According to DFT-r2SCAN, K<sub>2</sub>CdN<sub>12</sub> (I-4) has a calculated band gap of 3.53 eV.
At the DFT-PBEsol level, CdBeSSe (R3m) (remark: without LO-TO splitting) shows a maximum zone-center phonon frequency (no LO-TO splitting) of 582 1/cm.
According to DFT-PBEsol, AlB<sub>5</sub>N<sub>6</sub> (P31m) has a cell volume per atom of 6.6 Å3/atom.
According to DFT-PBEsol, wurtzite AlN (+1% (10-10) biaxial strain) has a calculated band gap of 4.00 eV. In the lab, unstrained AlN (P63mc) shows a band gap of 5.9 eV.
According to LDA+U, cubic perovskite ZnRbF<sub>3</sub> has a calculated band gap of 4.96 eV.
At the DFT-PBEsol level, rock-salt CaO (Fm-3m) (at 4 GPa) shows a single-crystal elastic constant C44 of 77.60 GPa, a ν<sub>VRH</sub> of 0.233, a speed of sound (longitudinal, polycrystalline) of 8.364 km/s, an isotropic aggregate V<sub>S</sub> of 4.933 km/s and a θ<sub>D</sub> from elastic constants of 689.9 K. When CaO (Fm-3m) at ambient pressure is measured, the C44 is 83 GPa. When CaO (lime, Fm-3m) at ambient pressure is measured, the Debye temperature is 654 K (from elastic constants). When CaO (rock salt, Fm-3m) at ambient pressure is measured, the Poisson's ratio is 0.212 (298 K, Hill average of single-crystal constants, ultrasonic pulse), the longitudinal speed of sound is 8.155 km/s (298 K, Hill average of single-crystal constants, ultrasonic pulse) and the transverse speed of sound is 4.928 km/s (single crystal, 298 K, Hill average from single-crystal constants, ultrasonic pulse).
According to DFT-r2SCAN, α-Cs<sub>3</sub>Sb<sub>2</sub>Cl<sub>9</sub> (P-3m1) has a density of 3.37 g cm⁻³, an energy relative to competing phases of -19 meV/atom and a cohesive energy (E<sub>coh</sub>) of 2.99 eV/atom.
According to PBE+D3(BJ), a two-dimensional crystal of MgI<sub>2</sub>O<sub>6</sub> (P3) (1L) has a cleaving energy of 0.93 J/m^2.
At the r2SCAN+U level, FeRbO<sub>2</sub> (Pbca) shows a cell volume per atom of 16.8 Å3/atom. Measurements on it find a volume of 16.86 Å³/atom (298 K, diffraction).
At the r2SCAN+rVV10 level, NbVO3(OH) (Cc) shows an enthalpy of formation of -2.40 eV/atom.
At the DFT-PBE level, NaCl-type RbBr (external pressure of 4.5 GPa) shows a cell volume per atom of 34.7 Å3/atom. Experimentally, RbBr (Fm-3m) at ambient pressure has a volume of 40.65 Å³/atom (diffraction).
At the optB86b-vdW level, Ag2CO3 (C2/m) shows a density of 6.01 g cm⁻³ and an energy relative to competing phases of 8 meV/atom. In the lab, Ag2CO3 (P21/m) shows a density of 6.077 g/cm³ (given as specific gravity).